Simulation summary

AlB₃N₄ (space group P-4m2, #115) ((100) biaxial strain, ε = -0.75%) was studied in PBE0@PBE, where its theoretical smallest direct gap equals 5.434 eV.

GeSi₇ (space group Cm, #8) was studied in GFN1-xTB (tight binding), where its lowest optical phonon at the zone centre (negative if imaginary) equals 81.74 cm⁻¹.

Within r2SCAN meta-GGA, TcP₂O₇ (space group C2/c, #15) is found to have a net magnetic moment of 0.0 μB per atom.

BaMgGeH (space group P4/nmm, #129) was studied in r2SCAN+rVV10, where its share of sunlight that a flat surface absorbs equals 65 %, its plasmonic quality −ε1/ε2 at 633 nm equals 0.00 and its reflectance at 633 nm equals 23 %.

Within r2SCAN meta-GGA, V₄S₃Cl₂ (space group R3m, #160) is found to have a formation energy of -1.4 eV per atom.

Within r2SCAN meta-GGA, Co3C (space group Pnma) is found to have a largest atomic moment of 1.38 μB, a magnetisation of 1.27 T, a size of the spin polarisation at Fermi level of 60 % and a lead of parallel spins over the best other order of 25 meV per magnetic atom.

In the lab, AlAs (zinc blende, F-43m) at ambient pressure shows a highest zone-centre phonon of 363 cm⁻¹ (Raman). zinc-blende aluminum arsenide (at p = 2 GPa) was studied in PBE+D3(BJ) (remark: without LO-TO splitting), where its highest zone-center phonon frequency equals 371 cm⁻¹.

Ba3In9BiTe2 (space group I4/mmm) was studied in a learned potential, on a structure that the potential relaxed and DFT didn't, where its volume by a learned potential, on a structure that it relaxed and DFT didn't equals 31.99 Å³ per atom, its formation energy by a learned potential, on a structure that it relaxed and DFT didn't equals -0.679 eV per atom and its energy above rivals by a learned potential, on a structure that it relaxed and DFT didn't equals 33 meV per atom.